Simulation summary

trigonal CaCd2P2 in P-3m1; PBEsol; formation energy -0.59 eV atom⁻¹
D022 TaAl3; PET-OMAD-S (machine-learned potential); formation energy -0.31 eV atom⁻¹; vs observed: formation enthalpy -95.3 kJ/mol, or -0.247 eV/atom (298 K, Knudsen effusion mass spectrometry)
orthorhombic Cs2LiAgPo2 in Pmma; r2SCAN+rVV10; formation energy -0.84 eV atom⁻¹
tetragonal Cs2WCl6 in I4/mmm; r2SCAN+rVV10; formation energy -1.78 eV atom⁻¹; vs observed: Cs2WCl6 (Fm-3m): formation enthalpy -1446 kJ/mol (298 K, combustion calorimetry)
rhombohedral LiCo3S8 in R-3; r2SCAN; formation energy -0.53 eV atom⁻¹
triclinic Tl3AuTeO5 in P-1; r2SCAN+rVV10; formation energy -0.86 eV atom⁻¹
LiMgPdSn-type MnFeCoSi; r2SCAN; formation energy -0.31 eV atom⁻¹
orthorhombic Mn2TlAsTe in Cmcm; r2SCAN+rVV10; formation energy -0.40 eV atom⁻¹
tetragonal NaCrPO4 in I-4; r2SCAN+U+rVV10; formation energy -2.27 eV atom⁻¹
BiTeBr in P3m1; PBE; formation energy -0.51 eV atom⁻¹; vs observed: formation enthalpy -127.2 kJ/mol (298 K, from decomposition vapour pressure data)
rhombohedral LiMgAs in R-3m; r2SCAN+rVV10; formation energy -0.87 eV atom⁻¹
Mn2TiO6 in P1; r2SCAN+rVV10; formation energy -2.47 eV atom⁻¹